Calculations on ThRuSi3 (#107) with r2SCAN meta-GGA yield a ρ (I ∥ a) at 300 K of 31 uOhm cm and a resistivity parallel to c at 300 K of 23 uOhm cm. With r2SCAN+rVV10 with HSE06 band edges, we obtain for hexagonal boron nitride (0001) on a monoclinic manganese phosphorus trisulfide (001) substrate a valence band lineup (BN measured from MnPS3) of -0.624 eV and a conduction band lineup (BN measured from MnPS3) of 1.91 eV. Calculations on ScIBr (#11) with r2SCAN+rVV10 yield a hole eff. mass (b direction) of 0.59 m_0, a hole effective mass at 17 degrees from the crystallographic a direction of 17 m_0 and a hole effective mass mh* at 17° from the (001) normal of 31 m_0. Calculations on szomolnokite (FeSO4·H2O) (#15) with DFT-LDA yield an incompressibility of 66 GPa. In experiments on it, the bulk modulus is 45 GPa (high-pressure diffraction). With r2SCAN+rVV10, we obtain for LaY2ScBi4 (P2/m) a magnitude of CQ(Sc) of 1.17 MHz and a highest nuclear quadrupole resonance frequency of scandium of 0.247 MHz. Calculations on Sc3TaCo4 (#123) with r2SCAN meta-GGA yield a V/N of 15.3 Å³ per atom. With HSE06 hybrid DFT, we obtain for Na4Mn3ZrSe8 (#166) a calculated energy gap for one spin direction of 2.18 eV. With r2SCAN meta-GGA, we obtain for Sr2AgPtO6 (#14) (absolute temperature 300 K) a lattice thermal conductivity (κl) along [100] of 2.2 W/mK, a LTC along the b-axis of 2.3 W/mK and a lattice thermal conductivity along the c axis of 2.6 W/mK. Calculations on Zr3Co3Zn2Hg (#38) (biaxially strained by -1.5% in the (001) plane) with DFT (PBEsol) yield an electronic density of states near the Fermi level (within about 0.4 eV) of 0.853 states/eV per atom, a spin polarization around the Fermi energy of -3.26 %, a maximum spin magnetic moment on a single atom of 0.359 μ_B, a strain energy of 3.651 meV per atom and an average in-plane stress (tensile positive) of -2.499 GPa. With r2SCAN+rVV10, we obtain for Cm2GeCl2 (#164) an energy separation to the next valence band of the same spin of 0.01 eV. With r2SCAN meta-GGA, we obtain for YSc2SiC (#123) an unscreened plasma frequency of 3.11 eV, an rms Fermi velocity ⟨v_F²⟩^(1/2) of 3.91 ×10⁵ m/s, a figure of merit ρ0λ of 20.2 ×10⁻¹⁶ Ω m², a min. plasma freq. of 3.07 eV, an ωp,max of 3.14 eV and a ρ0λ along the best axis of 19.6 ×10⁻¹⁶ Ω m². Calculations on electrons in the conduction band of TiO(SO4) (titanyl sulfate) (#62) with HSE06 + spin-orbit coupling yield a Seebeck coefficient at 600 K and a carrier concentration of 1e+18 cm⁻³ of -734 μV/K, a Seebeck coefficient at 600 K and a carrier concentration of 1e+19 cm⁻³ of -535 μV/K, a Seebeck coefficient at 600 K and a carrier concentration of 1e+20 cm⁻³ of -336 μV/K and a Seebeck coefficient at 600 K and a carrier concentration of 1e+21 cm⁻³ of -126 μV/K.